DFT results

Rb4CePa3O12 [Im-3m] by DFT (r2SCAN) → R(450 nm) 16 %, R(550 nm) 11 %, R(633 nm) 9 %, R(650 nm) 8 %
EuBa2O4 [I4/mmm, #139] by hybrid DFT (HSE06) → computed band-gap energy 0.00 eV
ZnNaSeH [R-3m, #166], (11-20)-plane biaxial strain: -0.75% by rev-vdW-DF2 → elastic strain energy 0.408 meV/atom, direction-averaged in-plane stress σip (positive for tension) -0.470 GPa
AlIr2Y2 [Immm, #71] by DFT (r2SCAN) → crystal density 9.70 g/cm3, signed distance to the hull of all other phases (positive above) -25 meV/atom, cohesive energy (E_coh) 6.21 eV/atom, density of states at the Fermi level 0.46 per eV per atom
SrPd4Pt [Cmmm] by DFT (r2SCAN) → elastic stiffness constant C11 173 GPa, elastic stiffness constant C12 93.2 GPa, elastic stiffness constant C13 91.1 GPa, elastic stiffness constant C22 202 GPa, elastic stiffness constant C23 101 GPa, elastic stiffness constant C33 244 GPa
KMgIrH6 [P312] by DFT (r2SCAN) → cohesive energy per atom with spin-orbit coupling (SOC) 2.99 eV/atom
Y5SiTe4 [I4/m, #87] by r²SCAN+rVV10 → incompressibility 66 GPa
ordered Cd0.5Hg0.5Te [Pmn21, #31], at a pressure of 1 GPa by PBEsol+D3(BJ) → volume per atom 32.5 Å^3/atom
Au2NiCa8 [C2/m, #12] by DFT (r2SCAN) → elastic shear modulus 9.2 GPa, Young's modulus (Y) 25.0 GPa, negative ratio of transverse to axial strain 0.35, crystal density 3.48 g/cm3, bulk modulus (K) 28.4 GPa, A^U 2.9
Ba3Te2O9 [P63/mmc] by DFT (r2SCAN) → ωLO,max 759 cm^-1
CdHg2ZnS4 [P3m1], on the lattice of MgHg2ZnS4 by mBJ → computed band-gap energy 1.43 eV
BaBiO4B [C2/m, #12] by DFT (r2SCAN) → specific heat at constant volume at 298 K 0.304 kJ/(kg K)
AlB2-type ZrB2, under uniaxial strain of -1% in the [0001] direction by hybrid DFT (HSE06) → volume per atom 10.1 Å^3/atom; vs lab value: unstrained ZrB2 (P6/mmm): volume = 10.18 Å³/atom (diffraction)
CuIr3Ce2 [R-3m, #166] by DFT (r2SCAN) → ħω_p 2.40 eV, rms electron group velocity at EF 1.91 ×10⁵ m/s, bulk resistivity × electron mean free path 18.4 ×10⁻¹⁶ Ω m², minimum plasma frequency 2.37 eV, max. plasma freq. 2.41 eV, figure of merit ρλ along the optimal transport axis 18.1 ×10⁻¹⁶ Ω m²
V4GeC2Sb [P-6m2] by DFT (r2SCAN) → number of electrons in occupied 2p states per C atom 3.3, carbon 2p band centre (filled states only, Fermi level at zero) -4.52 eV, number of electrons in occupied 5s states per Sb atom 1.6, antimony 5s band centre (filled states only, Fermi level at zero) -10.27 eV, number of electrons in occupied 5p states per Sb atom 3.4
Hg4BeSe5 [I-4], Be vacancy, in the growth that favours it most by r²SCAN+rVV10 with HSE06 band edges (remark: further charges may be stable) → midgap formation energy 1.10 eV
CrCsH2F6 [C2/c, #15] by r²SCAN+U+rVV10 shifted to the HSE06 gap → direct absorption onset at α = 1 μm⁻¹ 5.62 eV, computed absorption onset relative to the band gap 0.33 eV, direct absorption onset at α = 10 μm⁻¹ 8.42 eV, coefficient of direct absorption for 589 nm light 0.00 per μm, η_max of an ideal 0.5 μm thick solar cell (direct transitions only) 0.0 %
GaBaNaS3 [Pnma, #62] by DFT (r2SCAN) → minimum gallium–sulfur bond distance d_min 2.23 Å, minimum sodium–sulfur bond distance d_min 2.74 Å, minimum barium–sulfur bond distance d_min 3.18 Å
V(110) in contact with Ta3N5(110) by r²SCAN+rVV10 → interfacial separation 1.08 Å
GaMn3C [Pm-3m, #221], Ga–Mn antisite pair, charge: 0 by DFT (r2SCAN) → antisite pair formation energy (nearby sites) 1.81 eV
VP4 [C2/c, #15] by DFT (r2SCAN) → average phonon frequency of the V atoms 249 cm^-1, average phonon frequency of the P atoms 322 cm^-1
CrCaP4O12 [C2/c, #15] by r²SCAN+U → elastic stiffness constant C46 -11.7 GPa
TiMn2Sr3O9 [P-3m1, #164] by r²SCAN+U (remark: without LO-TO splitting) → ω_max(Γ) 815 cm^-1
Sn3AuP2 [I4/mmm, #139] by DFT (r2SCAN) → Au 5d PDOS at EF (states/eV/Au atom) 0.072, Sn 5s PDOS at EF (states/eV/Sn atom) 0.12, Sn 5p PDOS at EF (states/eV/Sn atom) 0.31, P 3p PDOS at EF (states/eV/P atom) 0.39
YTa3O9 [Pnma] by DFT (r2SCAN) → static relative permittivity 40.7
CsICl6 [R-3, #148] by DD-RSH-CAM → computed band-gap energy 4.43 eV
Zn2Ba2As2O [C2/m, #12] by DFT (r2SCAN) → vibrational frequency with the highest IR intensity 390 cm^-1, maximum IR mode intensity 1249 km/mol, total infrared absorption intensity 3694 km/mol, ωLO,max 460 cm^-1
Cd5PbTe5S [R3, #146] by PET-OMAD-S (machine-learned potential) → volume per atom 33.7 Å^3/atom
RhFeZrSc [P4mm, #99] by DFT (r2SCAN) → Bader partial charge averaged over Sc sites 1.50 e, Bader partial charge averaged over Zr sites 1.40 e, Bader partial charge averaged over Fe sites -1.32 e, Bader partial charge averaged over Rh sites -1.57 e
La2Ru12As7 [P-6], 99Ru Mössbauer spectrum by DFT (r2SCAN) → mean IS (vs. metallic Ru) -0.57 mm/s
CoSbS3 [Pnma], interstitial S, in the growth that favours it most by r²SCAN with HSE06 band edges (remark: further charges may be stable) → midgap formation energy 1.75 eV
Co2YGe2 [Fmmm, #69] by DFT (PBEsol) → volume per atom 15.2 Å^3/atom